Simulation summary

Bi2Sr2Te5 [P-3m1]
functional: r²SCAN+rVV10
modulus of rigidity: 19.7 GPa
Young's modulus (Y): 49.2 GPa
Poisson's coefficient ν: 0.25
density ρ: 6.32 g cm⁻³
bulk modulus: 31.6 GPa
universal anisotropy factor AU: 1.6

AlCuZr4 [P4/mcc]
functional: r2SCAN
electronic density of states at the Fermi level N(EF): 1.26 per eV per atom

Ag2CdGeO4 [I-4], p-type conduction
functional: r²SCAN + spin-orbit coupling
remark: The undoped crystal's own electrons and holes change the coefficient by 10 μV/K or more up to 10²⁰ per cm³ at 300 K, up to 10²⁰ at 600 K and up to 10²¹ at 900 K, and the second set's often at heavier doping and lower temperature too. Those values, of which some even have their sign reversed, hang on the overlap, and on giving electrons and holes the same relaxation time. r2SCAN can close a real gap. HSE06 gives these bands a gap of 0.83 eV
Seebeck coefficient at 300 K and a carrier concentration of 1e+18 cm⁻³: -18 uV/K
Seebeck coefficient at 300 K and a carrier concentration of 1e+19 cm⁻³: -10 uV/K
Seebeck coefficient at 300 K and a carrier concentration of 1e+20 cm⁻³: 47 uV/K
Seebeck coefficient at 300 K and a carrier concentration of 1e+21 cm⁻³: 46 uV/K

LaRhPdP2 [P4/nmm]
functional: r2SCAN
minimum Pd–P interatomic distance: 2.42 Å
minimum Rh–P interatomic distance: 2.46 Å
minimum La–P interatomic distance: 3.20 Å

amorphous Zr2Al2O7, interstitial Na, mean over sites
functional: r2SCAN
remark: the same calculation in HSE06 failed its lab check; a learned potential made the glass
E(+1/0) - E_VBM: 3.63 eV

ordered Mg0.8Zn0.2Se [R3m]
functional: r²SCAN's bands fitted to HSE06's (with spin-orbit coupling)
bandgap of the input band structure (HSE06 with SOC): 2.89 eV

rhombohedral KNdS2(10-14) on cubic Ge(110)
functional: r²SCAN+rVV10
separation work: 0.595 J m⁻²
shortest interatomic distance across the interface: 2.44 Å
interface dipole: -1.72 eV

Ni3Se2Te2V [Cmm2]
functional: HSE06
calculated Eg (direct): 0.40 eV

CoNb6Pt [Pm-3]
functional: PET-OMat-S (machine-learned potential)
longitudinal sound speed in the polycrystalline material: 5.583 km/s
transverse acoustic velocity vT in polycrystalline form: 3.000 km/s
ΘD (elastic): 387.5 K

B6Nb3W2 [Cmmm]
functional: r2SCAN
remark: metallic, and in good metals electrons carry most of the heat
B/G ratio: 1.49
P-wave velocity VP: 7.56 km/s
transverse acoustic velocity: 4.51 km/s
mean sound velocity vm: 4.99 km/s
ΘD: 681 K
theoretical minimum κL: 1.9 W/m·K

NbRh [P4/mmm], In dopant on a Nb site, 12.5% In doping
functional: r2SCAN
electronic density of states near the Fermi level (within about 0.4 eV): 0.754 states/eV per atom

langasite-type Ba3Ga3O14Si2Ta
functional: r2SCAN
B/G ratio: 2.06
P-wave velocity VP: 5.51 km/s
transverse acoustic velocity: 2.99 km/s
mean sound velocity vm: 3.34 km/s
ΘD: 409 K
theoretical minimum κL: 1.1 W/m·K

C13H15FO2 [P-1]
functional: r²SCAN+rVV10 shifted to the HSE06 gap
long-wavelength refractive index: 1.68
ε∞: 2.83
refractive index at 589 nm: 1.71
long-wavelength birefringence: 0.192
birefringence at 589 nm: 0.213
νd: 35

Y3TeI7 [P3m1]
functional: r²SCAN+rVV10 shifted to the HSE06 gap
long-wavelength refractive index: 2.19
ε∞: 4.81
refractive index at 589 nm: 2.33
long-wavelength birefringence: 0.057
birefringence at 589 nm: 0.082
νd: 11

Ca2In5Mg3 [Ibam]
functional: r2SCAN
electronic density of states at the Fermi level N(EF): 0.27 per eV per atom

Al2Ba2LaP4 [C2/m]
functional: r²SCAN+rVV10
B0: 53 GPa

Br12PtSc7 [R-3]
functional: r²SCAN+rVV10
volume per atom: 26.6 Å^3/atom

Al2As3In4N3 [Amm2]
functional: LDA
remark: doubtful: it includes the strain energy of another functional's geometry
formation energy per atom: 0.00 eV atom⁻¹

Mg2Pd9Pt [P4/mmm]
functional: r2SCAN
D(EF) with spin-orbit interaction: 1.16 per eV per atom

Br12HgLa7 [R-3]
functional: r²SCAN+rVV10
valence-band separation Ev1 − Ev2 within the VBM spin channel: 0.09 eV

Mn2V2O7 [P21/c]
functional: r²SCAN+U
44 component of the elastic stiffness tensor in Voigt notation: 27.1 GPa
55 component of the elastic stiffness tensor in Voigt notation: 44.3 GPa
66 component of the elastic stiffness tensor in Voigt notation: 35.6 GPa
15 component of the elastic stiffness tensor in Voigt notation: 12.7 GPa
25 component of the elastic stiffness tensor in Voigt notation: 9.7 GPa
35 component of the elastic stiffness tensor in Voigt notation: 21.2 GPa

Ag2KSbSe4 [I-42m], neutral Ag vacancy, 32-atom supercell
functional: HSE06
remark: doubtful: a missing or small moment may come from starting with too little spin, or none
calculated ε(lowest unoccupied) − ε(highest occupied): 0.000 eV

C15H7Cl2N4O2 [P2_1/c]
functional: PET-MAD-S 1.6+D3(BJ) (machine-learned potential)
volume per atom: 11.8 Å^3/atom
expt.: volume = 11.85 Å³/atom (293 K, diffraction)

Ni2CuZn4 [I4/mmm]
functional: r2SCAN
average QTAIM atomic volume of Ni: 13.0 Å³
average QTAIM atomic volume of Cu: 12.8 Å³
average QTAIM atomic volume of Zn: 13.3 Å³

Lu2O7Pd2 [Fd-3m]
functional: r2SCAN
principal component of the electric field gradient at the lutetium site: -21.3 ×10²¹ V/m²
EFG asymmetry parameter η at the Lu site: 0.00
magnitude of e²qQ/h at the Lu site: 1797 MHz
highest zero-field quadrupole resonance frequency of the Lu nuclei: 385 MHz

RhSnZr [P-62c], neutral Rh vacancy, Wyck. 2b, frac. coords. 0 0 0.25, Rh-rich environment
functional: r2SCAN
formation energy before relaxation: 2.46 eV
change in net magnetisation: 0.0 μ_B

Br2I4NaRb2Rh [C2/m]
functional: r2SCAN
remark: doubtful
mh* (harmonic average over directions): 1.270 m_e

ordered TiNiCuIn0.5Al0.5 [P-4m2]
functional: r2SCAN
absorption cross section per unit volume of a small sphere in water from 400 to 700 nm: 12 μm²/μm³
absorption cross section per unit volume of a small sphere in water from 700 to 1350 nm: 6.2 μm²/μm³

Pd3Pt4Ru [I4/mmm]
functional: r2SCAN
minimum Pd–Pt interatomic distance: 2.74 Å
minimum Ru–Pt interatomic distance: 2.74 Å
Pd–Pd nearest-neighbor distance: 2.76 Å

BiBr6KRb2 [P2_1/c]
functional: r²SCAN+rVV10
bismuth 6p occupation number per atom: 2.0
bromine 4p occupation number per atom: 5.6
VBM-referenced center of mass of the occupied Br 4p partial DOS: -1.05 eV

HfZrSnS3Se3 [Cm]
functional: rev-vdW-DF2
strong-absorption onset (α = 10 μm⁻¹): 1.316 eV
reflectivity at 589 nm: 39.45 %
refractive index at 589 nm: 3.479
refractive index at 193 nm: 1.736
extinction coefficient k at 193 nm: 2.240

Au2GeZr [P4/mmm]
functional: r2SCAN
remark: metallic, and in good metals electrons carry most of the heat
B/G ratio: 3.39
P-wave velocity VP: 3.84 km/s
transverse acoustic velocity: 1.76 km/s
mean sound velocity vm: 1.99 km/s
ΘD: 224 K
theoretical minimum κL: 0.59 W/m·K